{"compound": "Hg₂GeO₄", "space_group": "Fddd, orthorhombic", "method": "r²SCAN+rVV10", "density [g/cm³]": 8.90, "energy above competing phases [meV/atom]": 18, "cohesive energy [eV/atom]": 3.47}
{"compound": "potassium thioantimonate (K₃SbS₄)", "space_group": "I-43m, cubic", "method": "r²SCAN+rVV10", "static permittivity": 7}
{"compound": "NaCrTi3O8", "space_group": "Cm", "method": "r²SCAN+U", "remark": "the magnetic order is undecided", "largest atomic moment [μB]": 2.36, "magnetisation [T]": 0.24, "lead of parallel spins over the best other order [meV per magnetic atom]": 0.0}
{"compound": "InGaO₂Cl₂", "space_group": "P2/c, monoclinic", "method": "r²SCAN+rVV10", "calculated band gap [eV]": 3.7}
{"compound": "KSbO₂", "space_group": "C2/c, monoclinic", "method": "r²SCAN+rVV10", "density [g/cm³]": 4.43, "energy above competing phases [meV/atom]": -34, "cohesive energy [eV/atom]": 4.05}
{"compound": "Na₃Cl", "space_group": "P4/mmm, tetragonal", "method": "r²SCAN+rVV10", "volume [Å³/atom]": 29}
{"compound": "K₂NiAs₂", "space_group": "Cmcm, orthorhombic", "method": "GGA-PBE", "energy of formation [eV/atom]": -0.4}
{"compound": "Nb₂BeBP", "space_group": "P-6m2, hexagonal", "system": "temperature: 300, doping: 20", "method": "a constant relaxation time in r²SCAN with spin-orbit coupling", "Seebeck coefficient with 10²⁰ electrons per cm³ at 300 K from the bands alone [μV/K]": -6, "Seebeck coefficient with 10²⁰ holes per cm³ at 300 K from the bands alone [μV/K]": -4}
{"compound": "PbAcO₂Cl", "space_group": "Cmcm, orthorhombic", "method": "r2SCAN meta-GGA", "static permittivity": 17}
{"compound": "UOTe", "space_group": "P4/nmm", "method": "HSE06 hybrid DFT", "lead of parallel spins over the best other order [meV per magnetic atom]": 4}
{"compound": "CsHoZnSe3", "space_group": "Cmcm", "method": "r²SCAN+rVV10", "volume [Å³/atom]": 29, "observed": "volume 29.64 Å³/atom (153 K, diffraction)"}
{"compound": "Sb4SeS5", "space_group": "P1", "method": "r²SCAN+rVV10", "density [g/cm³]": 4.45, "cohesive energy [eV/atom]": 3.20}
{"compound": "wurtzite zinc(II) oxide", "space_group": "P6₃mc, hexagonal", "method": "GGA-PBEsol", "lowest optical phonon at the zone centre (negative if imaginary) [cm⁻¹]": 94.81, "mean lattice thermal conductivity at 300 K [W/(m K)]": 47.16, "lattice thermal conductivity across the c axis at 300 K [W/(m K)]": 44.97, "lattice thermal conductivity along the c axis at 300 K [W/(m K)]": 51.52, "mean lattice thermal conductivity at 300 K with a single isotope of each element [W/(m K)]": 52.48, "observed": "thermal conductivity 0.54 W/(cm K), or 54 W/(m K) (wurtzite, 300 K), thermal conductivity 60 W/(m K) (wurtzite, in the basal plane), thermal conductivity 54 W/(m K) (single crystal, along c, 300 K)"}
{"compound": "ordered In₀.₂₅Ga₀.₇₅Te", "space_group": "P3m1, trigonal", "system": "+1.5% [1-100] uniaxial strain, lateral dimensions fixed", "method": "PBE+D3(BJ)", "energy relative to the unstrained cell [meV/atom]": 1.274, "uniaxial stress, positive in tension [GPa]": 0.958}
{"compound": "ordered AlSb₀.₂₅As₀.₇₅", "space_group": "P-43m, cubic", "method": "GGA-PBEsol", "remark": "doubtful", "static permittivity": 13}
{"compound": "VWCl₆", "space_group": "P-31m, trigonal", "method": "r²SCAN+U+rVV10", "largest atomic moment [μB]": 1.91, "magnetisation [T]": 0.00, "lead of parallel spins over the best other order [meV per magnetic atom]": -9}